HSE run on beta-MgMoO4 in C2/m finished: calculated smallest direct gap = 5.22 eV; vs experiment: optical gap 4.97 eV (the energy at which the edge's Urbach tails converge, from 100 to 500 K, by optical absorption, on a single crystal)